Simulation summary

Formula, Space group, System, Method, Calculated band-gap energy [eV], experiment
hexagonal MgInAlAs2Te, "P63mc, no. 186", -, HSE06, 1.7, -
WSSe, P-6m2, -0.5% biaxial strain in the (0001) plane, HSE06, 1.3, "WSSe (P3m1): optical gap 1.84 eV (film, 1 layer, photoluminescence band centre)"
tetragonal TiAgPtAl, "I-4m2, no. 119", -, PBEsol+DMFT, 0.0, -
trigonal InGa2N3, "P3m1, no. 156", (0001)-plane biaxial strain: +1.2%, ωB97X, 6.2, -